At the DFT-PBEsol level, BaSeS in Cc shows a calculated band gap of 0.95 eV. At the HSE12 level, HfZrSe$_2$Te$_2$ in P$\bar{3}$m1 shows a calculated band gap of 0.00 eV. At the r2SCAN0 level, Rb$_3$Ba$_2$W$_2$O$_8$(AsO$_4$) in P$\bar{1}$ shows a calculated band gap of 6.50 eV. According to DFT-r2SCAN, Sc$_8$CSe$_4$S$_3$ in R$\bar{3}$m has a calculated band gap of 0.00 eV. At the r2SCAN+rVV10 level, VOSe in P21/m shows a calculated band gap of 0.00 eV. At the DFT-HSE06 level, Tl$_2$Ba$_3$SrCu$_2$HgO$_{10}$ in I4mm shows a calculated band gap of 0.64 eV. At the HISS level, Pd$_2$AuBi$_4$ in R$\bar{3}$m shows a calculated band gap of 0.00 eV. According to DFT-PBEsol, TiRhNi$_2$ in I4/mmm (under 4.5 GPa pressure) has a calculated band gap of 0.00 eV. According to r2SCAN+D3(BJ)-ATM+SOC, BiIn$_3$S$_2$Te$_4$ in R3m (in the unit cell of BiSc$_3$S$_2$Te$_4$) has a calculated band gap of 0.00 eV. According to DFT-HSE06, RhNi$_3$Cu$_4$ in I4/mmm (under 15 GPa pressure) has a calculated band gap of 0.00 eV. According to DFT (LDA), α-SnSe (-0.8% uniaxial deformation along [100]) has a calculated band gap of 0.56 eV. When unstrained SnSe (B29, Pnma) is measured, the band gap is 0.88 eV. According to r2SCAN+rVV10, Cs5As2Cl2 in Cmce has a calculated band gap of 0.34 eV. At the DFT-r2SCAN level, Gd$_6$MnSi$_2$S$_{14}$ in P3 shows a calculated band gap of 1.64 eV. At the r2SCANh level, stannite Cu$_2$CdSnS$_4$ shows a calculated band gap of 1.01 eV. When it is measured, the band gap is 1.24 eV (stannite, 300 K, direct, average or recommended value). According to DFT-HSE06, CaSb$_2$O$_4$ in P4$_2$/mbc has a calculated band gap of 3.61 eV. According to DFT-r2SCAN, CsGa(SeO$_4$)$_2$ in C2/m has a calculated band gap of 3.79 eV. According to DSH, beta-GaSe (under 2 GPa pressure) has a calculated band gap of 1.84 eV. In the lab, GaSe (P63/mmc) at ambient pressure shows a band gap of 2.0 eV. According to HSE06+D3(BJ), S in Pnnm ((001) biaxial strain, ε = -1.5%) has a calculated band gap of 3.14 eV. In the lab, unstrained S (Fddd) shows a band gap of 2.5 eV. At the DFT-r2SCAN level, CoNiAs in Amm2 shows a calculated band gap of 0.00 eV. According to DFT-HSE06, YCu3Sb2 in P-3m1 has a calculated band gap of 0.00 eV. At the HSE12 level, W$_2$SSe$_3$ in P3m1 shows a calculated band gap of 1.57 eV. According to DFT-HSE06, SnCd$_5$SeTe$_5$ in Pm (in the unit cell of SnGe$_5$SeTe$_5$) has a calculated band gap of 0.00 eV. According to DFT-r2SCAN, Pd$_5$ZnP in P4/mmm has a calculated band gap of 0.00 eV. At the r2SCAN+rVV10 level, Ru4Ag2CuNi5 in Cm (Cm order with 44% unlike pairs) shows a calculated band gap of 0.00 eV.